## Rb₂TlAlSb₂ (Ibam)
r²SCAN+rVV10 results
avg. Bader charge (Rb): 0.74 e
avg. Bader charge (Tl): 0.11 e
avg. Bader charge (Al): 1.54 e
avg. Bader charge (Sb): -1.57 e

## wurtzite zinc polonide, +3% (0001) biaxial strain
r²SCAN0 results
E_strained − E_unstrained: 17.09 meV per atom
average in-plane normal stress (+ tensile, − compressive): 2.931 GPa

## A7 elemental phosphorus
r²SCAN+rVV10 results
highest lattice vibrational frequency: 446 cm^-1
centroid of the phonon DOS: 266 cm^-1
ΘD from the first moment of the phonon DOS: 510 K
widest gap in the phonon density of states: 23 cm^-1
E_ZPE: 49.4 meV per atom
specific isochoric heat capacity cv at T = 298 K: 0.696 J/g·K
experimental value: P (red): Debye temperature 325 K (0 K)

## K2ZnSi2O6 (C2221)
r²SCAN results
remark: signs depend on the cell's orientation
piezoelectric charge coefficient d14: -6.3 pC/N
piezoelectric charge coefficient d25: -4.3 pC/N
piezoelectric charge coefficient d36: -6.5 pC/N

## rock-salt ytterbium(II) oxide, temperature: 600
Boltzmann equation in the hybrid HSE06 results
average κL at 600 K (HSE06, BTE): 5.17 W/mK
lattice thermal conductivity along the least conductive direction at 600 K (BTE, HSE06): 5.17 W/mK
ratio of κL along the most conductive direction to that along the least conductive at 600 K (Boltzmann transport, HSE06): 1.00
phonon ⟨Γ/ω⟩ at 600 K (HSE06, BTE): 7.20 %
κC/(κP + κC) at 600 K (phonon BTE, HSE06): 3.00 %

## RbAlAsH (P3m1)
r²SCAN results
unit cell dimension a: 4.103 Å
c: 6.304 Å
density: 3.404 g/cc
⟨dNN⟩: 2.118 Å

## beryllium monosulfide (BeS) (P6₃mc)
r²SCAN results
heat of formation: -1.22 eV per atom
experimental value: BeS (F-43m): formation enthalpy -233 kJ/mol (298 K, thermochemical tables)

## Ag₂C₂N₂TeSe (P3m1)
MACE-MPA-0 (machine-learned potential) results
remark: without LO-TO splitting
top zone-centre optical mode: 2206 cm^-1

## Cd2Ga3CrO8 (R-3m)
HSE06 results
calculated direct band gap: 3.41 eV

## Ti₃Nb₂Mn₆Zn (P3̄m1)
r²SCAN results
density: 6.77 g/cc
E_coh: 4.04 eV per atom
total DOS at the Fermi energy: 0.857 per eV per atom

## Co2P2SeS (P21)
LDA+U results
average electronic part of the relative permittivity: 19.06
isotropically averaged refractive index n(λ → ∞): 4.366

## Mn₃Cr₂O₈ (C2/m)
r²SCAN results
average chromium spin moment with its induced spin polarisation included: 2.78 Bohr magnetons

## PdPt₃S₈ (R3̄m)
r²SCAN+rVV10 results
K0: 47 GPa

## SrIn₂RuO₆ (Pnma)
r²SCAN results
volume per atom: 13.0 Å³/atom

## Hf₂Zr (Cmcm)
r²SCAN results
remark: metallic, and in good metals electrons carry most of the heat
Pugh's ductility index (B/G): 1.93
compressional wave velocity: 4.04 km s⁻¹
transverse sound velocity: 2.24 km s⁻¹
average speed of sound: 2.49 km s⁻¹
Debye characteristic temperature: 262 K
minimum lattice thermal conductivity: 0.59 W/mK

## Gd2Mn2Ni5Cu3 (Cmc21), (021) surface
r²SCAN results
surface energy σ: 1.67 J/m2